Computed values

HSE06 gives BiO$_4$Sc (space group C2/c, #15) a net magnetic moment of 0.00 μB per atom.
r²SCANh predicts that GdS$_3$Sc (space group Pnma, #62) (remark: in its own antiferromagnetic order) has a net magnetic moment of 0.00 μB per atom.
rMS-RPBEl predicts that inverse Heusler CoFe$_2$Ge (under uniaxial strain of +2% in the [001] direction, other dimensions fixed) has a net magnetic moment of 1.27 μB per atom. In experiments on unstrained CoFe2Ge (F-43m), the saturation moment per atom is 1.25 μB (polycrystal, 5 K, SQUID magnetometry at 5 T).
r²SCAN+U gives Mn$_3$O$_9$Sr$_4$ (space group P321, #150) a net magnetic moment of 0.00 μB per atom.